Simulation summary

Crystal; Space group; System; experimental value; Method; Remark; Result
Sr3RhIn3Sn2; P-62m; -; -; r2SCAN meta-GGA; -; "reflectance trough wavelength 400 nm; R_min at the reflectivity dip 47 %"
V2O5; Pnma; -; -; r2SCAN+D4; -; exfoliation energy 22.3 meV/Å²
Ti5Co4Ag; P4/mmm; -; -; r2SCAN meta-GGA; -; "G 70.8 GPa; elastic modulus (E) 183 GPa; Poisson's ratio (μ) 0.29; volumetric mass density 6.86 g/cm^3; bulk modulus under hydrostatic loading 146 GPa; universal anisotropy index A^U 0.16"
Bi2Cu3O8; P21/c; (010) surface, ending in Cu2O4 over Bi; -; r2SCAN meta-GGA; -; work function 7.0 eV
Sr3La4O9; R3; neutral O vacancy defect (Vac_O) (site 3 of 3), cell size N_atoms = 32; -; r2SCAN+D4; -; "calculated widest band gap in the vicinity of the Fermi level 2.431 eV; calculated E_LUMO − E_HOMO 0.165 eV"
LaNiPN; P4/nmm; (001) surface, N-terminated, with La beneath; -; r2SCAN meta-GGA; -; half the trace of the surface stress tensor (tensile positive) 2.7 N/m
Ba2BiNbO6; C2/m; -; -; SevenNet-0+D3(BJ) (machine-learned potential); -; lowest ω_opt(Γ) (< 0 if imaginary) 57.69 cm⁻¹
AlCl3; C2/m; spin-restricted; AlCl3 (C2/m): formation enthalpy -705.5 kJ/mol (298 K, Kubaschewski thermochemical tables); r2SCAN meta-GGA; -; formation enthalpy -1.8 eV/atom
Ge2As2Te5; P-3m1; -2.4% biaxial strain in the (10-10) plane; -; DFT-LDA; -; lowest ω_opt(Γ) (< 0 if imaginary) -42.44 cm⁻¹
non-crystalline GeSiTe (atomic ratio Ge:Si:Te = 11:23:66); -; -; -; r2SCAN with HSE06's shift; a learned potential made the glass; refractive index at a wavelength of 1550 nm 3.375
AcRuO4Cl; C2/m; -; -; r2SCAN meta-GGA; -; "nearest-neighbour Ru–O distance 1.73 angstrom; nearest-neighbour Ac–O distance 2.54 angstrom; nearest-neighbour Ac–Cl distance 2.94 angstrom"
Ti5CrIr4; P4/mmm; -; -; r2SCAN meta-GGA; elastically unstable; volumetric mass density 12 g/cm^3